First-principles data

## SrLu2O(BO3)2 (Pnma)
r²SCAN results
remark: without LO-TO splitting
highest zone-center phonon frequency: 1444 cm-1

## fluorite-type PtAl2 (Fm-3m), +1.6% biaxial strain in the (110) plane
PBEsol results
electron-phonon coupling constant λ: 0.414
electrons' mean free path at 300 K: 13.07 nm

## ZrSiO4 (I41/amd)
PET-OMAD-S (machine-learned potential) results
remark: without LO-TO splitting
highest zone-center phonon frequency: 986 cm-1
experimental value: highest zone-centre phonon 1008 cm⁻¹ (zircon, tetragonal, Raman spectroscopy)

## Lu2MnFeO6 (P21/c)
r2SCAN+U results
remark: the magnetic order is undecided
largest atomic moment: 3.89 μB
magnetisation: 0.00 T
lead of parallel spins over the best other order: -82.2 meV per magnetic atom

## Al3P2Sb (I-4m2), in the unit cell of Ga3P2Sb
PW91+SOC results
hole mass (harmonic mean over directions): 0.271 m_e

## ScAlN2 (R3m)
PBEsol results
lattice constant a: 3.249 Å
lattice constant c: 16.18 Å
density: 3.366 g/cm³
mean distance to the nearest neighbour: 1.948 Å
shortest distance from Al to its first shell of neighbours: 1.896 Å
longest distance from Al to its first shell of neighbours: 1.968 Å

## MoZr2C2N (P3m1)
LDA results
volume: 11 Å³/atom

## Ba2ZnO2I2 (C2/m), gap: HSE06, wavelength: 589, thickness: 500
r2SCAN+rVV10 with independent particles and HSE06's gap, at long wavelengths results
long-wave refractive index by independent particles: 2.01
long-wave birefringence by independent particles: 0.058

## Mg3PbO (Pm-3m)
isotropic Eliashberg theory in PBEsol results
superconducting temperature by isotropic Eliashberg theory: 0.0 K

## K2Ti2Sb2O (I4/mmm), double counting: fixed, kelvin: 600
PBEsol+DMFT at 600 K with a fixed double counting results
magnetic ions' share of the states at the poorer edge of the gap by DMFT, taken as 0 if there is no gap or a wide band sets it: 0.0 %

## Tl2BrCl (Pmn21)
r2SCAN+rVV10 results
formation energy: -1.1 eV/atom

## Fe3CoNi8 (P2/m), ε_biax = -1.5% in the (010) plane
r²SCAN results
density of states within about 0.4 eV of the Fermi level: 0.526 states/eV per atom
spin polarisation near the Fermi level: -49.16 %
largest spin moment on one atom: 3.066 μB

## LaBe2N2 (P4/mbm)
r²SCAN results
density: 5.20 g/cm³
energy above competing phases: -26 meV/atom
cohesive energy: 5.48 eV/atom
states at Fermi level: 0.23 per eV per atom

## NiN2O6 (Pa-3), substitutional phosphorus on the nitrogen site, 1/8 substitution
r²SCAN results
theoretical widest gap near the Fermi level: 2.841 eV
theoretical gap between filled and empty levels: 2.841 eV

## CaCo2O4 (P21/m)
HSE06 results
theoretical band gap: 4.1 eV

## PtMg (P213)
PET-OMAD-S (machine-learned potential) results
volume: 16 Å³/atom

## Ti3In5 (Cmmm)
r²SCAN results
density: 7.32 g/cm³
cohesive energy: 3.47 eV/atom
states at Fermi level: 0.627 per eV per atom

## PbTe (P63/mmc)
r2SCAN+rVV10 results
density: 8.04 g/cm³
energy above competing phases: 21 meV/atom
cohesive energy: 3.25 eV/atom
experimental value: PbTe (Fm-3m): density 8.16 g/cm³ (given as specific gravity), cohesive energy 2.41 eV per atom (heats of formation)

## PbHgO3 (R-3c)
r²SCAN results
transmittance of daylight through a film 200 nm thick: 5 %

## Ta2Si4C7 (P-3m1)
PBE results
density: 6.53 g/cm³
energy above competing phases: 261 meV/atom
cohesive energy: 6.93 eV/atom
states at Fermi level: 0.17 per eV per atom

## GeTiO3 (R-3), sheet, 1 layer
r2SCAN+rVV10 results
cleavage energy: 0.3 J/m2

## Li3PdAg2 (P-3m1)
a learned potential, at 300 K with vibrations, on a structure that the potential relaxed and DFT didn't results
volume at 300 K with vibrations by a learned potential: 14.73 Å³ per atom

## CaTl3 (Pm-3m)
PET-OMAD-S (machine-learned potential) results
longitudinal speed of sound in a polycrystal: 2.404 km/s
transverse speed of sound in a polycrystal: 1.250 km/s
elastic Debye temperature: 138.9 K

## Tl2CdSnSe4 (I-42m)
r2SCAN, of the electrons alone results
refractive index: 2.848
birefringence: 0.122